DFT-PBEsol run on Ti2Sn (P63/mmc), -1.2% biaxial strain in the (10-10) plane finished: volume per atom = 17.4 Å3/atom; vs measured: unstrained Ti2Sn (P63/mmc): volume = 17.81 Å³/atom (diffraction)